compound & method & cell volume V \\
\hline
NiAsS (gersdorffite, P213, Z = 4) & experiment & 187.1 Å³, or 15.59 Å³ per atom \\
Nb3Ge (A15, Pm-3n, 8 atoms per cell, neutron irradiated to 2.1e19 n/cm2, disordered, X-ray diffraction) & experiment & 137.2 Å³, or 17.15 Å³ per atom \\
Fe5B2P (I4/mcm, Z = 4, diffraction) & experiment & 310.5 Å³, or 9.70 Å³ per atom \\
Ir2P (cubic, Fm-3m, 12 atoms per cell) & experiment & 170.6 Å³, or 14.22 Å³ per atom \\
Pu (δ (ccp), Fm-3m, 4 atoms per cell, 593 K) & experiment & 99.77 Å³, or 24.94 Å³ per atom \\
Na15Pb4 (cubic, I-43d, Z = 4) & experiment & 2362 Å³, or 31.07 Å³ per atom \\
Na2CO3 (α, P63/mmc, 12 atoms per cell, 770 K) & experiment & 151.9 Å³, or 12.66 Å³ per atom \\
MgCuSb (F-43m, Z = 4, diffraction) & experiment & 234.7 Å³, or 19.55 Å³ per atom \\
Ba3YRu2O9 (P63/mmc, Z = 2, powder, 3.5 K, neutron Rietveld) & experiment & 429.5 Å³, or 14.32 Å³ per atom \\
TiC (NaCl type (B1), Fm-3m, Z = 4) & experiment & 80.34 Å³, or 10.04 Å³ per atom \\
BPH9C6Br3 (P21/c, Z = 4, 143 K, diffraction) & experiment & 1147 Å³, or 14.34 Å³ per atom \\
H10C5N2O (Cc, Z = 4, 200 K, diffraction) & experiment & 672.5 Å³, or 9.34 Å³ per atom \\
LiMnAs (P4/nmm, Z = 2, diffraction) & experiment & 112.3 Å³, or 18.72 Å³ per atom \\
Ce7Rh3 (Th7Fe3 type, P63mc, 20 atoms per cell) & experiment & 554.7 Å³, or 27.74 Å³ per atom \\
Gd2Be2GeO7 (P-421m, Z = 2, 300 K, powder XRD) & experiment & 267.4 Å³, or 11.14 Å³ per atom \\
IrO2 (rutile, P42/mnm, 6 atoms per cell) & experiment & 63.68 Å³, or 10.61 Å³ per atom \\